DFT results

BaSrAuN (Cmcm) by r2SCAN meta-GGA -> average volume per atom 25.5 Å^3/atom
Sr9Cr5O18 (Cmc2_1) by r2SCAN+U -> average volume per atom 13.7 Å^3/atom [measured: volume = 13.70 Å³/atom (diffraction)]
LuPd2Si2 (I4/mmm) by r2SCAN meta-GGA -> average volume per atom 16.5 Å^3/atom
La2OI3 (C2/m) by r2SCAN+rVV10 -> average volume per atom 33.7 Å^3/atom